Simulation summary

Task: estimate the r2SCAN result for MnRh₁₂Pt₃ in No. 123.
Answer: density of states at the Fermi energy 1.32 per eV per atom

Task: estimate the r2SCAN result for Mg₂RhAu₄ in No. 139.
Answer: closest Au–Au contact distance 2.77 Å and first-neighbor distance r(Mg–Rh) 2.77 Å

Q: What does r2SCAN+rVV10 give for K3As in P63cm?
A: The calculated band gap is 0.51 eV.

Task: estimate the r2SCAN result for a (110)-oriented surface of LuBi₃Ta₁₂O₃₆ in No. 8.
Answer: surface formation energy 1.17 J m⁻²

Task: estimate the r2SCAN result for ordered In₀.₅Ga₀.₂₅Al₀.₂₅Sb in No. 38 (remark: doubtful: the gap is so narrow that the bands may be inverted).
Answer: CBM effective mass 0.03 mₑ

Task: estimate the PBEsol result for Ba₂CrO₄ in No. 139 (on the lattice of Ba2MoO4) (remark: without LO-TO splitting).
Answer: highest optical phonon frequency at Γ 467 cm-1

Task: estimate the r2SCAN result for Mn₂Co in No. 62.
Answer: Co-site Vzz -1.47 ×10²¹ V/m², ηQ(Co) 0.66, absolute value of eQV_zz/h at the cobalt nucleus 14.9 MHz and Co NQR frequency ν_NQR (highest line) 3.05 MHz

Q: What does r2SCAN+rVV10 give for tetradymite-type Sb₂Te₂Se in No. 166?
A: The bulk modulus B0 is 31 GPa.
Experiment gives it a bulk modulus of 44 GPa (powder, high-pressure X-ray diffraction).